Calculated properties

Task: estimate the LAK result for CaAlLaGa in F-43m (in the CaMgLaGa lattice).
Answer: density of states within about 0.2 eV of the Fermi energy 0.638 states/eV per atom and mean Fermi velocity ⟨v_F⟩ 5.572 10⁵ m/s

Q: What does WC give for BaCu4Sb2 in Cmmm?
A: The density of states within about 0.2 eV of the Fermi energy is 0.388 states/eV per atom.

Task: estimate the PBEsol result for AgInSn in P42/mmc.
Answer: density of states within about 0.2 eV of the Fermi energy 0.372 states/eV per atom, direction-averaged ω_p 7.376 eV, in-plane Drude plasma frequency 7.502 eV, intraband plasma frequency ω_p (E ∥ c) 7.116 eV, direction-averaged ρλ 10.71 10⁻¹⁶ Ω m² and basal-plane resistivity scaling figure of merit (ρ_0λ) 10.40 10⁻¹⁶ Ω m²

Task: estimate the HSE06 result for Fe4PtPd3 in P4/mmm (on the lattice of Fe4CoPd3).
Answer: density of states within about 0.2 eV of the Fermi energy 0.419 states/eV per atom, spin polarization around the Fermi energy -58.89 % and maximum local spin moment 3.466 μ_B

Task: estimate the r2SCAN result for Mo7Cu in I4/mmm.
Answer: density of states within about 0.2 eV of the Fermi energy 0.869 states/eV per atom

Q: What does LDA give for Ir2SnPb7 in Cm?
A: The density of states within about 0.2 eV of the Fermi energy is 0.436 states/eV per atom.

Q: What does PBEsol give for Pt2Mo-type VNi2 in Immm?
A: The density of states within about 0.2 eV of the Fermi energy is 0.849 states/eV per atom and the mean Fermi velocity ⟨v_F⟩ is 3.507 10⁵ m/s.

As measured, Mn3Sn (P63/mmc) has an ordered moment of 3 μB (hexagonal, AB-stacked breathing kagome, for Mn, neutron diffraction).
Q: What does SCAN give for hexagonal Mn3Sn in P63/mmc?
A: The density of states within about 0.2 eV of the Fermi energy is 0.833 states/eV per atom, the spin polarization around the Fermi energy is -54.18 % and the maximum local spin moment is 3.719 μ_B.

Q: What does N12 give for CoPdP in P4/nmm?
A: The density of states within about 0.2 eV of the Fermi energy is 0.242 states/eV per atom.

Task: estimate the HSE03 result for MgHfAg4 in Cmmm (at 1.5 gigapascals).
Answer: density of states within about 0.2 eV of the Fermi energy 0.351 states/eV per atom

Q: What does r²SCAN+SOC give for WPt5 (010) in Cmmm (d_slab = 17.6 Å)?
A: The density of states within about 0.2 eV of the Fermi energy is 0.927 states/eV per atom.

Task: estimate the mBEEF result for Ru7Ag in Fmm2.
Answer: density of states within about 0.2 eV of the Fermi energy 0.995 states/eV per atom

Q: What does r2SCAN give for Mo3RuCN in Imm2 (ε_[100] = -0.5%, uniaxial) (remark: doubtful: the average over energy may be far from the value at the Fermi level itself, and can even change the other way)?
A: The density of states within about 0.2 eV of the Fermi energy is 0.637 states/eV per atom.

Q: What does PBEsol give for Hf2MoC2N in Imm2?
A: The density of states within about 0.2 eV of the Fermi energy is 0.364 states/eV per atom.

Task: estimate the PBEsol result for a (010) thin film of NbW2Mo (film thickness ~9 Å, plane indexed on the ordered lattice, V replacing the outermost Mo atoms).
Answer: density of states within about 0.2 eV of the Fermi energy 0.818 states/eV per atom

Task: estimate the AM05 result for Y5CSe4 in I4/m.
Answer: density of states within about 0.2 eV of the Fermi energy 0.450 states/eV per atom